Calculated properties

| formula | symmetry | case | functional | remark | result | experiment |
|---|---|---|---|---|---|---|
| SiO2 | P21 | - | r²SCAN | - | mean atomic volume 15.0 Å³ per atom | SiO2 (P3221): volume = 12.55 Å³/atom (diffraction) |
| BeZrO3 | R-3c | - | r²SCAN | - | theoretical density 4.62 g/cm3; E_compound − E_competing phases 145 meV atom⁻¹; cohesive energy 6.89 eV per atom | - |
| NiSc7Cl12(31-42) surface | R-3 | top layer Sc, then NiSc5Cl12 | r²SCAN | - | calculated electronic band gap of the surface 0.11 eV | - |
| Y3Mg2Sb3O14 | R-3m | electrons | r2SCAN+SOC | - | S at carrier concentration 1e+18 cm⁻³ and T = 600 K -471 μV/K; S at carrier concentration 1e+19 cm⁻³ and T = 600 K -277 μV/K; S at carrier concentration 1e+20 cm⁻³ and T = 600 K -109 μV/K | - |
| In3SbSe2 | I4/mmm | - | r²SCAN | - | wavenumber of the lowest-lying optical phonon at the Brillouin zone centre (negative if imaginary) 26.77 cm^-1 | - |
| ZrNb4 | C2/m | on the lattice of TiNb4 | HSE06 | - | calculated band gap Eg 0.00 eV | - |
| Fm-3m TaN(100)/Cmc21 Rb2S3(110) interface | - | - | r2SCAN+rVV10 | this method failed a lab check: work of separation | work of separation 0.530 J m⁻² | - |
| RbF (rubidium fluoride) | Cmcm | - | r²SCAN | - | net spin moment 0.00 μB per atom | - |